Task: estimate the LDA result for antifluorite dimagnesium germanide.
Answer: atomic volume 21 Å³ per atom

Q: What does r2SCAN+rVV10 give for LaThBeSi3 [Imm2]?
A: The atomic volume is 20 Å³ per atom.

Q: What does PBEsol give for zinc-blende ZnTe?
A: The atomic volume is 28 Å³ per atom.
When it is measured, the volume is 28.08 Å³/atom (diffraction).

Task: estimate the r2SCAN result for La2Pt2Sb [C2/c].
Answer: atomic volume 24 Å³ per atom

Q: What does PBEsol give for InGa4As4Sb [R3m]?
A: The atomic volume is 25 Å³ per atom.

Q: What does PBE+D3(BJ) give for NaCl-type calcium monotelluride (biaxially strained by -1% in the (001) plane)?
A: The atomic volume is 31 Å³ per atom.
In experiments on unstrained CaTe (Fm-3m), the volume is 31.93 Å³/atom (diffraction).

Q: What does r2SCAN give for strontium pernitride [I4/mmm]?
A: The atomic volume is 15 Å³ per atom.

Task: estimate the r2SCAN+rVV10 result for sudovikovite (platinum(IV) selenide).
Answer: atomic volume 21 Å³ per atom
As measured, it has a volume of 20.18 Å³/atom (diffraction).

Task: estimate the r2SCAN result for K2AgF6 [C2/m].
Answer: atomic volume 15 Å³ per atom

Q: What does PBEsol give for zinc-blende gallium monophosphide [F-43m] (under an applied pressure of 2 GPa)?
A: The atomic volume is 20 Å³ per atom.
In the lab, GaP (F-43m) at ambient pressure shows a volume of 20.24 Å³/atom (diffraction).

Q: What does PBEsol give for MgGeN2 [P3m1] (-0.8% biaxial strain in the (0001) plane)?
A: The atomic volume is 12 Å³ per atom.

Task: estimate the r2SCAN result for face-centered cubic gold (under an applied pressure of 12 GPa).
Answer: atomic volume 17 Å³ per atom
Experimentally, Au (Fm-3m) at ambient pressure has a volume of 16.88 Å³/atom (293 K, diffraction).

Task: estimate the r2SCAN result for LaCoNi2 [R-3m].
Answer: atomic volume 15 Å³ per atom

Q: What does r2SCAN give for Ti2RhB2 [P4/mbm]?
A: The atomic volume is 11 Å³ per atom.

Task: estimate the PET-OMat-S (machine-learned potential) result for CaMg2Sb2 [P-3m1] (-0.5% biaxial strain in the (0001) plane).
Answer: atomic volume 29 Å³ per atom
In experiments on unstrained CaMg2Sb2 (P-3m1), the volume is 28.51 Å³/atom (diffraction).

Q: What does r2SCAN+U give for Mn2OBr2 [I-4m2]?
A: The atomic volume is 23 Å³ per atom.

Q: What does r2SCAN+rVV10 give for KLiBe2F6 [C2/c]?
A: The atomic volume is 11 Å³ per atom.

Q: What does r2SCAN give for BaHgGe [P-6m2]?
A: The atomic volume is 31 Å³ per atom.

Q: What does PBE give for Al3P2Sb [P3m1]?
A: The atomic volume is 24 Å³ per atom.

Q: What does r2SCAN give for RbLuBeF6 [P2_1/m]?
A: The atomic volume is 13 Å³ per atom.

Q: What does r2SCAN+rVV10 give for BHS [R3m]?
A: The atomic volume is 13 Å³ per atom.

Task: estimate the HSE06 result for Ag2SrSnS4 [I222].
Answer: atomic volume 24 Å³ per atom

Q: What does r2SCAN give for LiPN2 [I-42d] (uniaxially strained by -1% along [100])?
A: The atomic volume is 9 Å³ per atom.
As measured, unstrained LiPN2 (I-42d) has a volume of 9.31 Å³/atom (diffraction).

Task: estimate the SevenNet-l3i5 (machine-learned potential) result for TaIrCo2 [P4/mmm].
Answer: atomic volume 13 Å³ per atom